First-principles data

According to HSE, holes in Ba2NdBiO6 (C2/m) has a S at carrier concentration 1e+18 cm⁻³ and T = 900 K of 877 μV K⁻¹, a S at carrier concentration 1e+19 cm⁻³ and T = 900 K of 678 μV K⁻¹, a S at carrier concentration 1e+20 cm⁻³ and T = 900 K of 480 μV K⁻¹ and a S at carrier concentration 1e+21 cm⁻³ and T = 900 K of 285 μV K⁻¹. According to r²SCAN+U, MnIn(BF4)F2 (C2) has an average Bader charge of Mn of 1.65 e, an average Bader charge of In of 0.92 e, an average Bader charge of B of 2.52 e and an average Bader charge of F of -0.85 e. According to HSE, Ag3BrF5 (C2/m) has a max. abs. magnetic moment per Ag atom (within atomic spheres) of 0.56 μ_B and a max. abs. magnetic moment per F atom (within atomic spheres) of 0.14 μ_B. Experimentally, unstrained AlN (P63mc) has a volume of 10.43 Å³/atom (diffraction). At the r²SCAN+D3(BJ)-ATM level, AlN (Fm-3m) (-2.4% biaxial strain in the (001) plane) shows an average volume per atom of 8 Å³/atom. At the r²SCAN level, BaSnCuSe3 (P2_1/m) ((010)-plane biaxial strain: +1%) shows a N(E) within ~0.4 eV of EF of 0.458 states/eV per atom, an E_strain of 1.191 meV per atom and an average in-plane normal stress (+ tensile, − compressive) of 0.584 GPa. When SrSi2 (I41/amd) is measured, the superconducting temperature is 3.1 K. At the isotropic Eliashberg theory in r²SCAN level, SrSi2 (P6_3/mmc) (spin-orbit: if heavy) shows an isotropic Eliashberg Tc of 0.5 K. At the DFT-LDA level, Ir2Ni (P-3m1) shows an average volume per atom of 13 Å³/atom. At the r²SCAN level, BaAu2Si2 (I4/mmm) shows a 5p orbital population per Ba atom (occupied states) of 6.0, a barium 5p band centre (filled states only, Fermi level at zero) of -13.11 eV, a 5d orbital population per Au atom (occupied states) of 9.6, a gold 5d band centre (filled states only, Fermi level at zero) of -4.97 eV, a 3p orbital population per Si atom (occupied states) of 3.3 and a silicon 3p band centre (filled states only, Fermi level at zero) of -3.20 eV. At the GGA-PBEsol level, neutral C_i in HfTa3Si2 (Fmm2) (supercell of 36 atoms) shows a N(E) within ~0.4 eV of EF of 0.523 states/eV per atom. According to r²SCAN, ThGeO4 (I4_1/a) (600 K) has a phonon frequency below which 50% of the heat is carried of 57 cm^-1 and a phonon frequency below which 90% of the heat is carried of 277 cm^-1. At the HSE level, Se_Sb in ordered In0.5Ga0.5P0.75Sb0.25 (Pm) (1/4 substitution) shows a calculated maximum bandgap in the neighbourhood of the Fermi energy of 0.283 eV and a calculated HOMO-LUMO energy gap ΔEHL of 0.000 eV. According to BEEF-vdW, ScZn2 (P6/mmm) has a frequency of the lowest Γ-point optical mode (negative values denote imaginary frequencies) of 103.4 cm^-1. According to r²SCAN with HSE06 band edges, Fe_Te in γ-TeO2 (P2_12_12_1) has a number of unpaired spins in charge state +2 of 2, a number of unpaired spins in charge state +1 of 3, a number of unpaired spins in charge state 0 of 4, a number of unpaired spins in charge state -1 of 5, a number of unpaired spins in charge state -2 of 4 and a number of unpaired spins in charge state -4 of 4. At the r²SCAN level, RbSrH2F (P4/mmm) shows an average volume per atom of 22 Å³/atom. At the r²SCAN+rVV10 level, ThI3Cl (C2/m) shows a heat of formation of -1.6 eV atom⁻¹. At the r²SCAN+rVV10 level, SiSe2F5 (C2/m) shows a plasma energy of 1.69 eV, a √⟨v_F²⟩ of 3.99 ×10⁵ m/s, a ρλ of 68.2 ×10⁻¹⁶ Ω m², a minimum plasma frequency of 0.06 eV, a largest principal value of ωp of 2.93 eV and a product of bulk resistivity and mean free path (ρ0λ) along the optimal axis of 22.8 ×10⁻¹⁶ Ω m².